Compound  Symmetry  System  observed  Method  Result
A15 Ta3Au  #223  biaxial ε∥ = -1%, (111) plane  unstrained Ta3Au (A15, Pm-3n): a = 5.224 Å  r²SCAN  a 5.205 Å; density 17.43 g/cc; average nearest-neighbor distance 2.678 Å; shortest Ta nearest-neighbour distance 2.603 Å; maximum distance from Ta to its first-shell neighbors 3.240 Å; out-of-plane strain normal to (111) 1.390 %
TmAu3  Pmmn  -  a = 5.068, b = 6.03, c = 4.93 Å (diffraction, on the paper's own axes)  MS2  a 4.924 Å; lattice parameter b 5.941 Å; c-axis length 5.065 Å
cubic CdSnBi2  #225  under 6 GPa  -  r²SCAN  a 7.475 Å; density 10.32 g/cc; average nearest-neighbor distance 3.237 Å; shortest Bi nearest-neighbour distance 3.237 Å; maximum distance from Bi to its first-shell neighbors 3.237 Å; volumetric strain -9.023 %
hexagonal LiSrP  #187  -  -  r²SCAN  a 4.282 Å; c-axis length 4.250 Å; density 3.089 g/cc; average nearest-neighbor distance 2.735 Å
tetragonal K2NaZnF6  #87  rubidium substitutional on potassium, 1 in every 6 substituted  -  GGA-PBEsol  a 5.874 Å; c-axis length 8.331 Å; average nearest-neighbor distance at the 12-coordinate dopant site 2.966 Å; relative change in mean atomic volume 0.883 %
NaAlSi  P4/nmm  -  a = 4.119, c = 7.362 Å (polycrystal)  GGA-PBEsol  a 4.106 Å; c-axis length 7.297 Å; density 2.107 g/cc; average nearest-neighbor distance 2.744 Å
SnSi11  Pm  As substituting for Si (site 6 of 11), 1 in 22  -  r²SCAN  a 6.828 Å; lattice parameter b 3.913 Å; c-axis length 9.547 Å; average nearest-neighbor distance at the 4-coordinate dopant site 2.463 Å; relative change in mean atomic volume 0.207 %
Ba4SnGe3O12  P1  -  -  HSE  a 4.509 Å; lattice parameter b 5.880 Å; c-axis length 13.19 Å; density 5.120 g/cc; average nearest-neighbor distance 1.949 Å; shortest Ge nearest-neighbour distance 1.714 Å
spinel LiTi2O4  -  -  a = 8.403 Å (normal spinel, powder x-ray diffraction)  r2SCAN+D4  a 8.366 Å
Ca3Al2Si3O12  Ia-3d  -  a = 11.851 Å (grossular, synthetic)  DFT-LDA  a 11.713 Å
LuRh2 Laves phase  -  -  a = 7.355 Å (diffraction)  OFR2  a 7.382 Å
cubic Laves phase LaAl2  Fd-3m  -  a = 8.18 Å (C15 (Cu2Mg type), diffraction)  GGA-PBE  a 8.149 Å